Calculations on Al₉Co₂Ba (space group P6/mmm, #191) with r²SCAN yield an E above hull of 0.0 meV per atom, an atomization energy per atom of 4.07 eV atom⁻¹, a total DOS at the Fermi energy of 0.13 per eV per atom, a bare Sommerfeld coefficient of 3.7 mJ/(mol K²) and a ρ of 3.89 g cm⁻³.

With r²SCAN, we obtain for Ba2RhAu3In4 (space group P-4m2) an E above hull of 62 meV per atom, an atomization energy per atom of 3.53 eV atom⁻¹, a total DOS at the Fermi energy of 0.54 per eV per atom, a bare Sommerfeld coefficient of 12.7 mJ/(mol K²), a ρ of 9.24 g cm⁻³ and a DFT+SOC formation energy of -0.605 eV atom⁻¹.

With r²SCAN, we obtain for CoY₃ (space group C2/m, #12) an E above hull of 12 meV per atom, an atomization energy per atom of 4.32 eV atom⁻¹, a total DOS at the Fermi energy of 0.73 per eV per atom, a bare Sommerfeld coefficient of 6.88 mJ/(mol K²) and a ρ of 5.00 g cm⁻³.

Calculations on K3Ag2SnCl9 (space group P-3m1) with r2SCAN+rVV10 yield an E above hull of 70 meV per atom, an atomization energy per atom of 3.12 eV atom⁻¹, a total DOS at the Fermi energy of 0.03 per eV per atom, a bare Sommerfeld coefficient of 1.1 mJ/(mol K²), a ρ of 3.10 g cm⁻³ and a DFT+SOC formation energy of -1.489 eV atom⁻¹.

Calculations on In₃ZrY₂ (space group P4/mmm, #123) with r²SCAN yield an E above hull of 36 meV per atom, an atomization energy per atom of 4.04 eV atom⁻¹, a total DOS at the Fermi energy of 0.67 per eV per atom, a bare Sommerfeld coefficient of 9.48 mJ/(mol K²) and a ρ of 6.89 g cm⁻³.

Calculations on Cu₂La₂Sr (space group P4/mbm, #127) with r²SCAN yield an E above hull of 122 meV per atom, an atomization energy per atom of 3.50 eV atom⁻¹, a total DOS at the Fermi energy of 0.98 per eV per atom, a bare Sommerfeld coefficient of 11.55 mJ/(mol K²) and a ρ of 5.71 g cm⁻³.

Calculations on Zn₂Au₆Ag (space group P-62m, #189) with r²SCAN yield an E above hull of 42 meV per atom, an atomization energy per atom of 3.03 eV atom⁻¹, a total DOS at the Fermi energy of 0.25 per eV per atom, a bare Sommerfeld coefficient of 5.31 mJ/(mol K²), a ρ of 15.65 g cm⁻³ and a DFT+SOC formation energy of -0.106 eV atom⁻¹.

With r²SCAN, we obtain for W₂Hf₄C₃P₃ (space group C2/c, #15) an E above hull of 57 meV per atom, an atomization energy per atom of 7.10 eV atom⁻¹, a total DOS at the Fermi energy of 0.25 per eV per atom, a bare Sommerfeld coefficient of 7.1 mJ/(mol K²), a ρ of 11.88 g cm⁻³ and a DFT+SOC formation energy of -0.892 eV atom⁻¹.

Calculations on Ga₂CuY (space group R-3m, #166) with r²SCAN yield an E above hull of 51 meV per atom, an atomization energy per atom of 3.97 eV atom⁻¹, a total DOS at the Fermi energy of 0.34 per eV per atom, a bare Sommerfeld coefficient of 3.20 mJ/(mol K²) and a ρ of 6.50 g cm⁻³.

Calculations on Ir₆TaZr (space group P4/mmm, #123) with r²SCAN yield an E above hull of 0.0 meV per atom, an atomization energy per atom of 7.84 eV atom⁻¹, a total DOS at the Fermi energy of 0.44 per eV per atom, a bare Sommerfeld coefficient of 8.32 mJ/(mol K²), a ρ of 19.56 g cm⁻³ and a DFT+SOC formation energy of -0.779 eV atom⁻¹.

With r²SCAN, we obtain for BiAu₂ (space group Fd-3m, #227) an E above hull of 27 meV per atom, an atomization energy per atom of 3.02 eV atom⁻¹, a total DOS at the Fermi energy of 0.21 per eV per atom, a bare Sommerfeld coefficient of 1.50 mJ/(mol K²), a ρ of 15.49 g cm⁻³ and a DFT+SOC formation energy of 0.058 eV atom⁻¹. In the lab, it shows a Sommerfeld coefficient of 2.301 mJ/(mol K²) (by low-temperature heat capacity, on a single crystal) and a density of 15.5 g/cm³ (maldonite).

With r²SCAN, we obtain for FeNiSi4 (space group R-3m) an E above hull of 33 meV per atom, an atomization energy per atom of 4.95 eV atom⁻¹, a total DOS at the Fermi energy of 0.40 per eV per atom, a bare Sommerfeld coefficient of 5.70 mJ/(mol K²) and a ρ of 4.93 g cm⁻³.

With r2SCAN+rVV10, we obtain for CrTa2Se6 (space group C2/m) an E above hull of 10 meV per atom, an atomization energy per atom of 4.94 eV atom⁻¹, a total DOS at the Fermi energy of 0.26 per eV per atom, a bare Sommerfeld coefficient of 5.58 mJ/(mol K²), a ρ of 7.22 g cm⁻³ and a DFT+SOC formation energy of -0.864 eV atom⁻¹.

With r2SCAN+U, we obtain for MnNi₂Ac₃O₉ (space group P-3m1, #164) an E above hull of 9 meV per atom, a total DOS at the Fermi energy of 0.07 per eV per atom, a bare Sommerfeld coefficient of 2.4 mJ/(mol K²), a ρ of 9.16 g cm⁻³ and a DFT+SOC formation energy of -2.709 eV atom⁻¹.

With r²SCAN, we obtain for ordered Ba₀.₂Sr₀.₈Mg (space group P4/mmm, #123) an E above hull of 40 meV per atom, an atomization energy per atom of 1.82 eV atom⁻¹, a total DOS at the Fermi energy of 0.85 per eV per atom, a bare Sommerfeld coefficient of 4.00 mJ/(mol K²) and a ρ of 2.67 g cm⁻³.

Calculations on In₂MnBiSe₆ (space group C2/c, #15) with r2SCAN+rVV10 yield an E above hull of 79 meV per atom, an atomization energy per atom of 3.32 eV atom⁻¹, a total DOS at the Fermi energy of 0.13 per eV per atom, a bare Sommerfeld coefficient of 3.0 mJ/(mol K²), a ρ of 5.93 g cm⁻³ and a DFT+SOC formation energy of -0.538 eV atom⁻¹.